DFT-r2SCAN run on Sr₂RhAu in P2₁/m, monoclinic finished: average volume per atom = 27 Å3/atom
r2SCAN+rVV10 run on KNaBeCl₄ in P2₁/m, monoclinic finished: average volume per atom = 23 Å3/atom
DFT-PBEsol run on CsClF6 in R-3, -0.8% biaxial strain in the (0001) plane finished: average volume per atom = 17 Å3/atom
DFT-PBEsol run on CuO in P3m1 finished: average volume per atom = 11 Å3/atom [experiment: CuO (C2/c): volume = 10.13 Å³/atom (diffraction)]